TaRh2Ir [P4/mmm] by DFT-r2SCAN => N(EF) 0.39 per eV per atom
ZnGa2SiAs4 [I-4], donors: 5, acceptors: 5, bias: 0.3 by HSE06 with spin-orbit coupling, on the junction's k-mesh => calculated bandgap of the junction crystal including SOC 1.27 eV
Rb3In(IO3)6 [P-1] by DFT-r2SCAN => formation energy relative to the convex hull 0.0 meV/atom, E_coh per atom 3.09 eV/atom, ρ_calc 4.82 g/cm³, DFT+SOC formation energy -0.817 eV/atom
Ni2AlSi [P4/mmm] by DFT-r2SCAN => mean interband ε″ (800–2500 nm) 14
RbEuP4O12 [P21/c] by DFT-r2SCAN => C44 49.3 GPa, C55 32.8 GPa, C66 38.8 GPa, C15 -6.5 GPa, C25 -14.8 GPa, C35 -11.2 GPa
Li2Mg2O3 [R-3m] by DD-r²SCANH => calculated band-gap energy 8.76 eV
Pt3Cu4 [R3], nickel incorporated on the copper sublattice (site 1 of 2), 1 of 16 replaced by PBEsol+DMFT => max. long-lived d moment (PM state) 0.310 Bohr magnetons, largest instantaneous d-shell magnetic moment 1.038 Bohr magnetons
Cu8Zn2Ga [C2/m] by DFT-r2SCAN => C44 84.1 GPa, C55 24.5 GPa, C66 84.9 GPa, C15 -24.3 GPa, C25 1.5 GPa, C35 22.9 GPa
HfZr3Sn2C2 [P3m1] by DFT-r2SCAN => shear modulus μ 88.3 GPa, E-modulus 219 GPa, lateral contraction ratio ν 0.24, ρ_calc 8.28 g/cm³, bulk modulus 139 GPa, A^U 0.06
CsAgS [P-6m2] by DFT-PBEsol (remark: without LO-TO splitting) => highest phonon wavenumber at q = 0 (without LO–TO splitting) 205 cm-1
α-AgGaO2 [R-3m], interstitial gallium, in equilibrium with the host's decomposition products by r²SCAN with HSE06 band edges (remark: further charges may be stable) => formation energy with the Fermi level at midgap 5.19 eV
Sc3O [P6322], (11-20) surface, 8.4 Å film by DFT-HSE06 => calculated band-gap energy 0.00 eV
CsCl-type RuAl, uniaxially strained by -3.6% along [001] by DFT-PBEsol => electronic DOS in a window of about ±0.2 eV centered on the Fermi energy 0.749 states/eV per atom, average vF 5.810 10⁵ m/s, direction-averaged Drude plasma frequency 7.988 eV, intraband plasma frequency ωp (E ∥ ab) 7.912 eV, c-axis Drude plasma frequency 8.137 eV, direction-averaged ρλ 5.502 10⁻¹⁶ Ω m²
Ba6La2Ga4O15 [Cc] by DFT-r2SCAN => ΔEf -2.83 eV/atom
Mg2Cu3Si-type Mn2Co3Ge, -1.5% (11-20) biaxial strain, out-of-plane dimension fixed by DFT-HSE06 => calculated band-gap energy 0.00 eV
zircon-type BiVO4, tin incorporated on the bismuth sublattice by r²SCAN with HSE06 band edges => ZPL (h⁺ capture at q = -1) 2.03 eV, Franck–Condon relaxation energy on hole trapping by the -1 charge state 0.76 eV, mean phonon energy of the q → q + 1 hole-capture transition with q = -1 60 meV, lower-bound Huang-Rhys factor for capture of a hole by the defect with charge -1 12.8, luminescence band maximum for radiative capture of a hole by the defect with charge -1 1.27 eV
MnAl6 [Cmcm], -2.4% uniaxial strain along [010] by DFT-HSE06 => electronic DOS in a window of about ±0.4 eV centered on the Fermi energy 0.206 states/eV per atom, ΔE vs. the undeformed cell 5.348 meV/atom, uniaxial stress (tension positive) -4.835 GPa
LaZnSbO [P4/nmm] by r²SCAN shifted to the HSE06 gap => no(589 nm) 3.98, refractive index nc at 589 nm 3.51
Mg5Ni4Ag [P4/mmm] by DFT-r2SCAN => C11 126 GPa, C12 65.0 GPa, C13 74.3 GPa, C33 120 GPa, C44 72.0 GPa, C66 63.5 GPa
KLi2VCl6 [R-3] by r²SCAN+U+rVV10 => VBM offset between the two spin channels 1.00 eV, width of the fully spin-polarized energy window above the CBM 1.21 eV
GeI2 [R-3m] by r²SCAN+rVV10 => formation energy relative to the convex hull 0.0 meV/atom, E_coh per atom 2.63 eV/atom, ρ_calc 5.06 g/cm³, DFT+SOC formation energy -0.294 eV/atom [experimental value: GeI2 (P-3m1): cohesive energy 2.31 eV per atom (heats of formation), formation enthalpy -77.83 kJ/mol, or -0.2689 eV/atom (powder, 298 K, solution calorimetry)]
Ba3V2O8 [R-3m], F on O's site, site 6c at 0 0 0.33, in the growth that favours it most by r²SCAN with HSE06 band edges (remark: further charges may be stable) => formation energy with the Fermi level at midgap -0.04 eV
AuAsO4 [I-4], (100) face, 12.1 Å thick film by PBEsol+D3(BJ) => surface ionization potential (IP) 7.75 eV
Ba2HfTe4 [Pbam], (201) face by r²SCAN+rVV10 => surface ionization potential (IP) 4.36 eV
CdS(000-1) covered by Cu by r²SCAN with HSE06 band edges (remark: this method failed a lab check: a barrier's change between two contacts on one III–V crystal; this method failed a lab check: a barrier's change between two nitrides or other such compounds on Si or Ge) => electron barrier height 0.29 eV, hole barrier height 1.87 eV [experimental value: Cu on CdS: Schottky barrier for electrons 0.5 eV (300 K, n-type)]
BiMn(AsO4)2 [I-4m2] by r²SCAN+U => magnetization M 0.39 Bohr magnetons per atom
C7H7AgO3S [P21/c] by r²SCAN+rVV10 => formation energy relative to the convex hull 230 meV/atom, E_coh per atom 4.78 eV/atom, ρ_calc 2.46 g/cm³
ZnFe2(SeO3)4 [Pc] by r²SCAN+U => magnetization M 0.00 Bohr magnetons per atom
F-43m AlAs(110) on I-42d CdSiAs2(110) by r²SCAN+rVV10 with HSE06 band edges (remark: not checked against measurements) => ΔEv (AlAs relative to CdSiAs2) -0.40 eV, ΔEc (AlAs relative to CdSiAs2) 0.13 eV
Hf4Ag3Au [P4mm] by DFT-r2SCAN => bulk modulus B0 134 GPa
Ag2GaBO4 [I-4], (001) biaxial strain, ε = -0.75% by DFT-PBEsol => lowest zone-center optical phonon frequency (negative if imaginary) 54.48 cm-1
InP, silicon interstitial by r²SCAN+rVV10 => net cell magnetic moment change ΔM for one added Si atom 0.00 Bohr magnetons